{"compound": "Ag2Au8Sb", "space_group": "P4/mmm", "method": "r2SCAN meta-GGA", "states at the Fermi level per eV per atom of its element (Ag 4d)": 0.050, "states at the Fermi level per eV per atom of its element (Au 5d)": 0.10, "states at the Fermi level per eV per atom of its element (Sb 5s)": 0.069, "states at the Fermi level per eV per atom of its element (Sb 5p)": 0.71}
{"compound": "Nb3Te", "space_group": "Pm-3n", "method": "r2SCAN meta-GGA", "electrons per atom (filled shells, Nb 4d)": 4.5, "band centre from the Fermi level (filled shells, Nb 4d) [eV]": -2.35, "electrons per atom (filled shells, Te 5s)": 1.5, "band centre from the Fermi level (filled shells, Te 5s) [eV]": -13.68, "electrons per atom (filled shells, Te 5p)": 3.8, "band centre from the Fermi level (filled shells, Te 5p) [eV]": -5.92}
{"compound": "Ge₅Si₂", "space_group": "R3m, no. 160", "system": "at 3 GPa", "method": "r2SCAN meta-GGA", "mean electron effective mass [m_e]": 0.25}
{"compound": "SrRhCuSb2", "space_group": "P4/nmm", "method": "r2SCAN meta-GGA", "colour CIELAB (L*)": 72, "colour CIELAB (a*)": 7, "colour CIELAB (b*)": 1, "colour CIELAB (C*)": 7}
{"compound": "YFeB", "space_group": "P4/nmm", "method": "r2SCAN+rVV10", "nearest neighbours (Fe–B) [Å]": 2.09, "nearest neighbours (Y–B) [Å]": 2.74}
{"compound": "Au12In5Ga2", "space_group": "C2/m", "method": "r2SCAN meta-GGA", "nearest neighbours (Au–Ga) [Å]": 2.64, "nearest neighbours (Au–In) [Å]": 2.75}
{"compound": "Hf₃NbH₈", "space_group": "Pm3̄m, no. 221", "system": "(221) face", "method": "r2SCAN meta-GGA", "surface energy [J/m2]": 1.44}
{"compound": "CsPaSe2Cl", "space_group": "P21/m", "method": "r2SCAN+rVV10", "field gradient Vzz (Cs) [×10²¹ V/m²]": -6.53, "field gradient's asymmetry (Cs)": 0.69, "quadrupole coupling size (Cs) [MHz]": 0.541, "highest NQR line (Cs) [MHz]": 0.110, "field gradient Vzz (Cl) [×10²¹ V/m²]": 3.19, "field gradient's asymmetry (Cl)": 0.61}
{"compound": "Ca₅Ge₂P₆", "space_group": "Pbam, no. 55", "system": "at 600 K", "method": "r2SCAN meta-GGA", "cubic forces at classical thermal displacements percent of harmonic": 27, "four phonon percent of heat carrying phonons scattering": 9, "tunnelling percent of conductivity": 19}
{"compound": "InGaS₃", "space_group": "Cmc2₁, no. 36", "system": "Si_Ga defect", "method": "DD-RSH-CAM", "remark": "further charges may be stable", "transition level above valence band (+1/0) [eV]": 3.21, "transition level below conduction band (+1/0) [eV]": 0.04}
{"compound": "Fe₂Ir", "space_group": "Cmcm, no. 63", "method": "r2SCAN meta-GGA", "mean Bader charge (Fe) [e]": 0.47, "mean Bader charge (Ir) [e]": -0.95}
{"compound": "ordered ZnTe₀.₂Se₀.₈", "space_group": "I4̄m2, no. 119", "system": "neutral Vac_Te defect, Te-rich", "method": "r2SCAN meta-GGA", "unrelaxed formation energy [eV]": 4.12, "change of net moment [μB]": 0.0}
{"compound": "LaPtAgAl₂", "space_group": "P4/nmm, no. 129", "method": "PBEsol with spin–orbit coupling", "phonon energy below which half of the resistivity at 77 K lies [meV]": 9.1}
{"compound": "cesium thallium trichloride", "space_group": "I4/m, no. 87", "method": "r2SCAN+rVV10 shifted to the HSE06 gap", "refractive index at 589 nm (across c)": 2.37, "refractive index at 589 nm (along c)": 2.47}
{"compound": "CuBiHfS₄", "space_group": "Imma, no. 74", "method": "HSE06 hybrid DFT", "computed smallest direct gap [eV]": 1.414, "hole mass (harmonic mean over directions) [m_e]": 0.414}
{"compound": "CoNi", "space_group": "C2", "method": "r2SCAN with spin–orbit coupling", "magnetic anisotropy constant [MJ/m³]": 0.30, "magnetic hardness parameter": 0.44, "bound on the energy product [kJ/m³]": 378, "spin magnetisation [T]": 1.42, "lab value": "Co0.5Ni0.5 (alloy, Fm-3m): magnetic anisotropy constant = -0.0108 MJ/m³ (293 K, K1; composition in %); CoNi (alloy, Fm-3m): saturation moment per atom = 1.235 μB (magnetic induction)"}
{"compound": "SrRuSi₃", "space_group": "I4mm, no. 107", "system": "As_Si defect (4-fold site), 1 in 27", "method": "rMS-RPBEl", "density of states within about 0.4 eV of the Fermi level [states/eV per atom]": 0.485}
{"compound": "MoRu₂", "space_group": "C2/m, no. 12", "method": "r2SCAN meta-GGA", "computed band gap [eV]": 0.00}
{"compound": "Sr4GeTeI2", "space_group": "P2/m", "system": "-1.5% uniaxial strain along [100]", "method": "PBEsol+D3(BJ)", "energy relative to the unstrained cell [meV/atom]": 1.106, "uniaxial stress, positive in tension [GPa]": -0.600}
{"compound": "a-Hf-Sr-O (cation ratio Hf:Sr = 68:32)", "method": "r2SCAN with HSE06's shift", "remark": "a learned potential made the glass", "computed Tauc gap [eV]": 5.507, "refractive index at 633 nm": 1.964}
{"compound": "Cu₃In₂GaSe₆", "space_group": "C2, no. 5", "system": "Mg_Ga defect, in the growth that favours it most", "method": "r2SCAN with HSE06 band edges", "formation energy with Fermi level at valence band top (charge 0) [eV]": 0.69, "formation energy with Fermi level at valence band top (charge -1) [eV]": 0.73}
{"compound": "BaTe3", "space_group": "P-421m", "system": "I on Te's site, site 4e at 0.2 0.7 0.5", "method": "r2SCAN+rVV10 with HSE06 band edges", "remark": "further charges may be stable", "zero phonon line (hole capture at charge 0) [eV]": 1.04, "relaxation energy (hole capture at charge 0) [eV]": 0.40, "mean phonon energy (hole capture at charge 0) [meV]": 8, "lower bound on the Huang Rhys factor (hole capture at charge 0)": 48.4, "classical barrier to nonradiative capture (hole capture at charge 0) [eV]": 0.26, "emission peak if radiative (hole capture at charge 0) [eV]": 0.64}
{"compound": "ZrVSb", "space_group": "I4/mmm, no. 139", "method": "r2SCAN meta-GGA", "shear modulus [GPa]": 44.4, "Young's modulus [GPa]": 118, "Poisson ratio": 0.33, "density [g/cm³]": 7.36, "hydrostatic bulk modulus [GPa]": 116, "universal anisotropy index": 1.6}
{"compound": "Cs₃Pb₂PaS₆", "space_group": "C2/m, no. 12", "method": "r2SCAN+rVV10", "energy above hull [meV/atom]": 0.0, "cohesive energy [eV/atom]": 4.24, "density [g/cm³]": 5.53, "formation energy with spin-orbit coupling [eV/atom]": -1.382}
{"compound": "Ca₃ZnAl₄", "space_group": "Pmmn, no. 59", "method": "r2SCAN meta-GGA", "unscreened plasma energy of free electrons [eV]": 2.64, "least unscreened plasma energy over polarisations [eV]": 1.72, "lowest plasmon [eV]": 12.04, "plasmonic quality −ε1/ε2 at 633 nm": 0.07, "sunlight absorbed by an opaque piece [%]": 44, "daylight through a 10 nm film [%]": 22}
{"compound": "MgCdS2", "space_group": "R3m", "method": "r2SCAN meta-GGA", "energy above hull [meV/atom]": 20, "cohesive energy [eV/atom]": 3.40, "density [g/cm³]": 3.47}
{"compound": "indium titanate", "space_group": "Pnma, no. 62", "system": "Tiᵢ defect", "method": "r2SCAN with HSE06 band edges", "remark": "further charges may be stable", "zero phonon line (hole capture at charge +3) [eV]": 2.93, "relaxation energy (hole capture at charge +3) [eV]": 0.95, "mean phonon energy (hole capture at charge +3) [meV]": 68, "lower bound on the Huang Rhys factor (hole capture at charge +3)": 14.0, "classical barrier to nonradiative capture (hole capture at charge +3) [eV]": 1.03, "emission peak if radiative (hole capture at charge +3) [eV]": 1.98}
{"compound": "CaNiAlSi₂", "space_group": "I4̄m2, no. 119", "method": "r2SCAN meta-GGA", "electrons per atom (filled shells, Ni 3d)": 9.0, "band centre from the Fermi level (filled shells, Ni 3d) [eV]": -2.13, "electrons per atom (filled shells, Al 3p)": 2.3, "band centre from the Fermi level (filled shells, Al 3p) [eV]": -4.85, "electrons per atom (filled shells, Si 3p)": 3.4, "band centre from the Fermi level (filled shells, Si 3p) [eV]": -3.69}
{"compound": "Ga₂Al₂As₂O₉", "space_group": "Pbam, no. 55", "system": "at 600 K", "method": "r2SCAN meta-GGA", "cubic forces at classical thermal displacements percent of harmonic": 19}
{"compound": "Pt₆Bi₂As", "space_group": "C2/m, no. 12", "method": "r2SCAN meta-GGA", "states at Fermi level with spin-orbit coupling [per eV per atom]": 0.68}
{"compound": "Cs₂Li₂GeO₄", "space_group": "P1̄, no. 2", "system": "(010) face, outermost layer CsO, subsurface Li, from the bulk band edges", "method": "r2SCAN meta-GGA", "surface electron affinity [eV]": -0.98}
{"compound": "NiAuAg₂", "space_group": "R3m, no. 160", "method": "AM05", "net magnetic moment [μB/atom]": 0.07}